Simulation summary

Sc6Si2SbSe3 (#12) by DFT-r2SCAN -> reflectance (450 nm) 38 %, reflectance (550 nm) 38 %, reflectance (633 nm) 44 %, reflectance (650 nm) 44 %
Zr3RhPd2Al3 (P-62m), (10-10) surface, ending in Zr over Pd by DFT-r2SCAN -> tensile surface stress averaged over directions 1.1 N/m
CrNbO4 (I41md) by r2SCAN+U -> gap slope with pressure -9.8 meV/GPa, calculated gap slope with log volume 2.19 eV, calculated least direct gap slope with log volume 1.93 eV, log moment slope with log volume 0.24, hydrostatic bulk modulus 222 GPa [expt.: CrNbO4 (alloy, P42/mnm): bulk modulus 180 GPa]
Sn2SbSe (#99) by r2SCAN+rVV10 (remark: metallic, and in good metals electrons carry most of the heat) -> bulk over shear modulus 2.74, longitudinal sound speed 3.23 km/s, transverse sound speed 1.60 km/s, mean sound speed 1.80 km/s, Debye temperature 176 K, minimum lattice thermal conductivity 0.39 W/(m K)
MgInVO4 (#91) by r2SCAN+U -> quadrupole coupling size (In) 40.9 MHz, highest NQR line (In) 6.37 MHz, field gradient Vzz (V) -8.00 ×10²¹ V/m², field gradient's asymmetry (V) 0.34, quadrupole coupling size (V) 10.1 MHz, highest NQR line (V) 2.13 MHz
Bi7O5F11 (#5), on the r2SCAN structure by PBEsol-1/2 -> calculated least direct gap 5.81 eV [expt.: band gap 4.05 eV (UV-vis diffuse reflectance)]
c-indium sesquioxide by DFT-PBE -> volume 13.6 Å³ per atom [expt.: volume 12.94 Å³/atom (diffraction)]
Ba2NbN3 (#64) by DFT-r2SCAN -> energy of formation -1.25 eV per atom
Fe6RhPt (#123) by DFT-r2SCAN -> permittivity at 633 nm (ε1) -5.3, permittivity at 633 nm (ε2) 23
stannous hydrogen phosphate (#14) by r2SCAN+rVV10 -> field gradient Vzz (P) -1.90 ×10²¹ V/m², field gradient's asymmetry (P) 0.79
La3GaGe (#59) by DFT-r2SCAN -> energy of formation -0.67 eV per atom
LuMoO4Cl (#2) by GW (G0W0@r2SCAN) -> calculated band gap 5.64 eV
V12IrSi3 (#47) by DFT-r2SCAN -> resistivity times mean free path along worst axis 18.5 ×10⁻¹⁶ Ω m²
RbInP2S7 (#5) by r2SCAN+rVV10 -> hole mass (along b) 0.92 m_e, hole mass (at 12° from the normal to the bc plane) 1.9 m_e, hole mass (at 12° from c) 8.4 m_e
KFe(CO3)(PO4) (#4) by r2SCAN+U -> calculated least direct gap 0.43 eV
Cd4Te3S (#25) by r2SCAN and r2SCAN+rVV10 -> refractive indices for light polarised (along a) 2.676, refractive indices for light polarised (along b) 2.681, refractive indices for light polarised (along c) 2.662